First-principles data

Q: What does DFT-r2SCAN give for C14 Laves phase YbMg$_{2}$?
A: The crystal density is 4.57 g/cc, the decomposition energy ΔE$_{d}$ (compound minus competing phases) is -48 meV/atom, the cohesive energy per atom is 1.94 eV/atom and the Fermi-level density of states is 0.93 per eV per atom.

Task: estimate the DFT-HSE06 result for half-Heusler LuPdSb.
Answer: ΔE$_{f}$ -1.27 eV/atom

Q: What does PBEsol+DMFT at 1200 K with a fixed double counting give for MnCoIrGe (space group F-43m) (double counting: fixed, kelvin: 1200)?
A: The percentage of magnetic-ion-derived states at the poorer edge of the DMFT gap E$_{g}$, reported as 0 if E$_{g}$ is zero or set by a wide band is 0.0 %.

Task: estimate the PBEsol+DMFT at 600 K result for Mn$_{3}$O$_{4}$ (space group R-3m) (double counting: following, kelvin: 600).
Answer: magnetic-ion contribution to the states at the poorer edge of that gap 50 %

Task: estimate the DFT-r2SCAN result for Re3Ir (space group P63/mmc).
Answer: crystal density 21.49 g/cc, cohesive energy per atom 7.68 eV/atom and Fermi-level density of states 0.77 per eV per atom

Task: estimate the DFT-r2SCAN result for HgTl3 (space group Pm-3m).
Answer: average volume per atom 28.8 Å3/atom

Task: estimate the PBE+D3(BJ) result for a two-dimensional crystal of Mo$_{3}$S$_{5}$Se (space group Cm) (2 layers).
Answer: cleavage energy 0.55 J/m2

Task: estimate the r²SCAN+rVV10 result for Ba$_{2}$SbCl (space group R-3m).
Answer: ΔE$_{f}$ -1.93 eV/atom

Q: What does DFT-r2SCAN give for BaPdAl (space group P6$_{3}$/mmc)?
A: The maximum local moment m$_{max}$ is 0.06 Bohr magnetons, the net magnetization is 0.05 T and the absolute DOS spin polarization at E$_{F}$ is 3 %.

Q: What does the Bethe-Salpeter equation (on r²SCAN's bands) give for Cs3RhClF5 (space group Cm)?
A: The E$_{b}$^BSE (lowest singlet exciton) is 3.875 eV, the energy spacing from the lowest singlet exciton (S$_{1}$) to the first nondark one is 3279 meV and the exciton singlet–triplet splitting is 583.3 meV.

Q: What does MACE-MPA-0+D3(BJ) (machine-learned potential) give for 3R-MoSSe (space group R3m) (-1% biaxial strain in the (0001) plane)?
A: The frequency of the lowest Γ-point optical mode (negative values denote imaginary frequencies) is 199.1 cm^-1.

Q: What does r²SCAN+rVV10 give for KCrSnSe$_{4}$ (space group Pm)?
A: The m$_{e}$* is 0.57 m_0.

Task: estimate the DFT (LDA) result for InP (-0.5% biaxial strain in the (001) plane).
Answer: average volume per atom 24.5 Å3/atom
In the lab, unstrained InP (F-43m) shows a volume of 25.27 Å³/atom (diffraction).

Task: estimate the optB86b-vdW result for Bi$_{2}$Sn$_{2}$PoTe$_{4}$ (space group P-3m1).
Answer: average volume per atom 34.0 Å3/atom

Task: estimate the DFT-r2SCAN result for K2OsO4 (space group P-62m).
Answer: maximum local moment m$_{max}$ 0.62 Bohr magnetons, net magnetization 0.00 T and ferromagnetic stabilization energy relative to the lowest competing magnetic order -184 meV per magnetic atom

Task: estimate the r²SCAN+U+rVV10 result for WICl$_{2}$ (space group Cmcm).
Answer: average volume per atom 31.1 Å3/atom